Calculated properties

monoclinic BaAl<sub>2</sub>As<sub>2</sub> [P2<sub>1</sub>/c] was studied in r2SCAN+rVV10, where its B/G ratio equals 1.58, its longitudinal acoustic velocity equals 4.34 km s⁻¹, its transverse elastic wave velocity v<sub>t</sub> equals 2.54 km s⁻¹, its Debye velocity equals 2.82 km s⁻¹, its characteristic Debye temperature Θ equals 284 K and its minimum lattice contribution to the thermal conductivity equals 0.60 W/(m K).
Within hybrid DFT (HSE06), cubic CuAlF<sub>4</sub> [P-43m] (external pressure of 4 GPa) is found to have a calculated min. direct gap of 2.918 eV.
Within DFT-PBEsol, orthorhombic GdRu<sub>2</sub>B<sub>2</sub> [Fddd] is found to have a majority-spin plasma energy of 1.9 eV, a majority-spin density of states at the Fermi level of 0.17 per eV per atom, an electron-phonon coupling strength in the majority-spin channel of 0.49, a spin-resolved λ<sub>tr</sub> for the majority channel of 0.51, a plasma frequency of the minority-spin carriers of 2.0 eV and a density of states at the Fermi energy in the minority spin channel of 0.14 per eV per atom.
Within hybrid DFT (HSE06), Zr on Si's site next to interstitial Na in α-quartz SiO2 [P3221] (remark: the host may rearrange around Zr_Si–Na_i(-1)) is found to have a (1+/1−) transition level above the valence band of 6.31 eV and a (1+/1−) transition level below the conduction band of 1.47 eV.
Within r2SCAN with HSE06 band edges, F<sub>O</sub> in monoclinic Sr<sub>2</sub>SmSbO<sub>6</sub> [P2<sub>1</sub>/c] (Wyckoff site 4e at 0.18, 0.03, 0.27, growth conditions giving the lowest defect formation energy) is found to have a ΔE<sub>f</sub>(q = +1) with the Fermi energy at the VBM of -2.18 eV, a ΔE<sub>f</sub>(q = 0) with the Fermi energy at the VBM of 2.30 eV and a ΔE<sub>f</sub>(q = -1) with the Fermi energy at the VBM of 6.17 eV.
Within r2SCAN+D3(BJ), HgI [Pm-3m] (at 0.5 GPa) is found to have a calculated E<sub>gap</sub> of 0.00 eV. Measurements on HgI (I4/mmm) find a band gap of 2.37 eV (at 300 K, by optical absorption, on a single crystal).
tetragonal Nd<sub>4</sub>Si<sub>2</sub>O<sub>7</sub>Se<sub>3</sub> [I4<sub>1</sub>/amd] was studied in DFT (r2SCAN), where its silicon electric field gradient (V<sub>zz</sub>) equals -2.76 ×10²¹ V/m² and its η of the EFG at Si equals 0.93.
Rb3Ac(BO3)2 [P-3m1] was studied in DFT (r2SCAN), where its closest B–O contact distance equals 1.39 Å, its closest Ac–O contact distance equals 2.50 Å and its closest Rb–O contact distance equals 2.87 Å.
Within DFT (r2SCAN), Sr2Pd3AuSb4 [P-4m2] is found to have a strontium electric field gradient (V<sub>zz</sub>) of 1.02 ×10²¹ V/m², a η of the EFG at Sr of 0.68, a size of the Sr NMR quadrupolar coupling C<sub>Q</sub> of 7.50 MHz and a highest-frequency Sr NQR line of 1.20 MHz.
hexagonal Y<sub>3</sub>Mg<sub>3</sub>Rh<sub>2</sub>Ag [P-62m] was studied in DFT (r2SCAN), where its avg. Bader charge (Y) equals 1.56 e, its avg. Bader charge (Mg) equals 1.33 e, its avg. Bader charge (Rh) equals -2.88 e and its avg. Bader charge (Ag) equals -2.91 e.
Within r2SCAN+rVV10, RbTlIn2I6 [R3] is found to have an indium 5s band centre (filled states only, valence band top at zero) of -4.11 eV, an In 5p orbital occupancy per atom of 1.4, an I 5p orbital occupancy per atom of 5.3 and an iodine 5p band centre (filled states only, valence band top at zero) of -2.17 eV.
Within r2SCAN+U, the (100) surface of V3O7 [C2/c] (remark: with the H2O split) is found to have an adsorption energy of H<sub>2</sub>O at a cation site of -0.65 eV.